Simulation summary

Tl2Ba2GeSe5 (P21) by DFT (r2SCAN) -> mean atomic volume 35.1 Å3/atom
CdSe (P63/mmc), started as C2/m by DFT (LDA) -> mean atomic volume 26.3 Å3/atom [experimental value: CdSe (P63mc): volume 28.05 Å³/atom (diffraction)]
RbMg4P2As (P4/mmm), +3.6% [100] uniaxial strain, lateral dimensions fixed by hybrid DFT (HSE06) -> lowest zone-center optical phonon frequency (negative if imaginary) 11.23 1/cm
Al3As2Sb (Pm) by hybrid DFT (HSE06) -> calculated largest spacing between adjacent energy levels near the Fermi level 1.537 eV, calculated ε(lowest unoccupied) − ε(highest occupied) 1.537 eV
Na5Sn2 (R-3m) by DFT (r2SCAN) -> Na-projected ⟨ωph⟩ 128 1/cm, Sn-projected ⟨ωph⟩ 76 1/cm
Bi4S5Te (C2/m) by hybrid DFT (HSE06) -> conduction-band effective mass 0.20 m₀
MgCd3Se4 (P-43m), lithium substituting for cadmium, under the most favorable growth conditions for the defect by r2SCAN+rVV10 with HSE06 band edges (remark: further charges may be stable) -> ΔEf(q = +1) with the Fermi energy at the VBM 1.21 eV, ΔEf(q = 0) with the Fermi energy at the VBM 1.10 eV, ΔEf(q = -1) with the Fermi energy at the VBM 1.45 eV
Sc4CoRh5Sn4 (Pm) by DFT (r2SCAN) (remark: doubtful: it includes the strain energy of another functional's geometry) -> E_form -0.86 eV/atom
Na3La2YSe6 (C2/m) by r2SCAN+rVV10 -> average QTAIM atomic volume of Na 9.8 Å^3, average QTAIM atomic volume of La 21.7 Å^3, average QTAIM atomic volume of Y 15.5 Å^3, average QTAIM atomic volume of Se 39.5 Å^3
Ti3Cd (P63/mmc) by hybrid DFT (HSE06) -> E_form 0.12 eV/atom
Sr2LaTaO6 (C2/m) by hybrid DFT (HSE06) -> calculated energy band gap 5.14 eV
hexagonal Hf5Ge3 (10-10)/cubic BeTe (110) by r2SCAN+rVV10 with HSE06 band edges (remark: this method failed a lab check: a barrier's change between two metals on one substrate) -> electron injection barrier 0.936 eV, hole injection barrier 1.45 eV
SrRh6Sn3Si (P-6m2) by DFT (r2SCAN) -> colour parameter L* 78, CIE a* 1, b* 3, C*ab 3
manganese(II) antimonate (MnSb2O6) (P4_2/mnm) by r2SCAN+U -> conduction-band effective mass 0.30 m₀
Cu2SiSe3 (010) surface (Cc) by r2SCAN+rVV10 -> surface energy σ 0.54 J m-2
ZnCoF6 (P-31c) by r2SCAN+U -> energy above the convex hull 9 meV/atom, crystallographic density Dx 4.49 g/cm3
Ta2Cr (I4/mmm) by DFT (r2SCAN) -> c13 160.9 GPa, c33 331.7 GPa, Poisson's ratio νH in the Hill approximation 0.423, longitudinal sound velocity vl (polycrystalline) 4.285 km/s, polycrystalline transverse sound velocity 1.568 km/s, Debye temperature from elastic constants 211.2 K
Pb6CdTe7 (I4/mmm) by SOGGA (remark: doubtful: it includes the strain energy of another functional's geometry) -> E_form -0.30 eV/atom
K2Tl3PuO6 (C2/m) by r2SCAN+U -> energy above the convex hull 54 meV/atom, crystallographic density Dx 7.52 g/cm3
Ti3VN4 (Pm-3m), single platinum impurity atom by DFT (r2SCAN) (remark: it replaces N) -> solution energy referenced to the solute chemical potential at saturation 5.06 eV, solute misfit volume 15.0 Å³ per solute atom
YPt4In (F-43m) by DFT (r2SCAN) -> nearest-neighbour Pt–Pt distance 2.67 angstrom, dNN(Pt–In) 3.14 angstrom, dNN(Y–Pt) 3.15 angstrom
Cs4GaI5 (I4) by r2SCAN+rVV10 -> calculated min. direct gap (incl. SOC) 3.48 eV
AgUSe3 (R-3) by r2SCAN+rVV10 shifted to the HSE06 gap -> calculated offset of the absorption onset above the band gap 0.19 eV, optical absorption edge at 10 μm⁻¹ (direct transitions only) 1.75 eV, α at 589 nm (direct transitions only) 24 per μm, photovoltaic efficiency limit of a 0.5 μm film from direct optical transitions 25.5 %
La2CrRu3P4 (P-4m2) by rMGGAC (remark: doubtful) -> electronic density of states near the Fermi level (within about 0.2 eV) 0.526 states/eV per atom